First-principles data

LaMnNiGe2 (I-4m2)
functional: r2SCAN
permittivity at 633 nm (ε1): 5.9
permittivity at 633 nm (ε2): 17

tetragonal TiCr₂Mn₃ (P4/mmm)
functional: r2SCAN
resistivity times mean free path along worst axis: 14.4 ×10⁻¹⁶ Ω m²
spin polarisation of current: 55 %

hexagonal Ca₂LaCu₆ (P6/mmm), (11-21) surface, top layer 3 Cu, then Ca₂La
functional: r2SCAN
outer atoms move out from slab middle (Cu): -0.21 Å

CuPt-ordered InGaP₂
functional: r2SCAN
shear modulus: 43 GPa
Young's modulus: 108 GPa

Rb3Au3Cl8 (C2/c)
functional: r2SCAN+rVV10
gap slope with pressure: -106 meV/GPa
calculated gap slope with log volume: 2.09 eV
calculated least direct gap slope with log volume: 2.09 eV
hydrostatic bulk modulus: 19.7 GPa

SrRu2As2 (I4/mmm), (001) surface
functional: r2SCAN
work function: 1.56 eV

orthorhombic SbNbO₄ (Cmc2₁), -1.6% biaxial strain in the (001) plane
functional: PET-MAD-S 1.6+D3(BJ) (machine-learned potential)
volume: 13.5 Å³ per atom
lab value: unstrained SbNbO4 (Pna21): volume 13.47 Å³/atom (diffraction)

triclinic Bi₂Cu₅B₄O₁₄ (P-1), (111) surface, top layer O, then Bi
functional: r2SCAN
moment within spheres of topmost atoms (Cu): 0.66 μB

hexagonal UPt₃ (P6₃/mmc)
functional: r2SCAN
mean Bader basin volume (U): 16.7 Å³
mean Bader basin volume (Pt): 18.2 Å³

orthorhombic La₃NiZn₃ (Imm2)
functional: r2SCAN
electrons per atom (filled shells, La 5d): 2.6
band centre from the Fermi level (filled shells, La 5d): -1.68 eV
electrons per atom (filled shells, La 4f): 0.2
band centre from the Fermi level (filled shells, La 4f): -1.23 eV
electrons per atom (filled shells, Ni 3d): 8.9
band centre from the Fermi level (filled shells, Ni 3d): -1.88 eV

monoclinic CsLiF₂ (C2/c)
functional: r2SCAN
electron Frohlich coupling: 5.07
electron polaron binding: 170 meV
electron polaron mass: 2.0 m_e
mean longitudinal polar phonon: 31 meV

orthorhombic AlSi₃ (Pmma)
functional: r2SCAN
density: 2.41 g/cm³
energy above competing phases: 25 meV/atom
cohesive energy: 4.37 eV/atom
states at Fermi level: 0.11 per eV per atom

trigonal Li₂TeCl₆ (P-31m)
functional: r2SCAN+D3(BJ)
volume: 23.1 Å³ per atom

Ag2CdSiTe2Se2 (C2), (001) surface, ending in half a plane of Cd over Te, from the bulk band edges
functional: HSE06
surface electron affinity: 4.34 eV

tetragonal KHBr₂ (I4/mcm)
functional: optB86b-vdW
calculated smallest direct gap: 4.519 eV

SrPdAg4 (P-6m2)
functional: PBEsol
elastic constant C33: 168.8 GPa
elastic constant C44: 35.53 GPa
Poisson's ratio (Hill average): 0.314
longitudinal speed of sound in a polycrystal: 4.005 km/s
transverse speed of sound in a polycrystal: 2.084 km/s
elastic Debye temperature: 255.2 K

orthorhombic YFe₆Al₆ (Immm)
functional: r2SCAN
magnetic moment: 0.94 μB per atom

monoclinic SnS₃ (P2₁/m)
functional: HSE06
calculated least direct gap: 1.35 eV

Bi2In4S9 (P21/m)
functional: HSE06+D3
magnetic moment: 0.00 μB per atom

monoclinic RbCdPO₄ (P2₁/m)
functional: r2SCAN
remark: without LO-TO splitting
highest zone-center phonon: 1051 cm⁻¹

Mn(CO3)2 (P21/c), at 600 K
functional: r2SCAN+U
frequency below which heat is carried (50%): 83 cm-1
frequency below which heat is carried (90%): 249 cm-1

tetragonal YMgRh₄Ga₂ (P4/mmm)
functional: r2SCAN
states at the Fermi level: 0.26 per eV per atom

hexagonal Zr₂BeB₃ (P6/mmm)
functional: r2SCAN
density: 5.65 g/cm³
energy above competing phases: 2 meV/atom
cohesive energy: 6.49 eV/atom
states at Fermi level: 0.22 per eV per atom

orthorhombic Ca₂AlPN₄ (Pmmn)
functional: HSE06
calculated least direct gap: 2.58 eV
density: 3.31 g/cm³
energy above competing phases: 166 meV/atom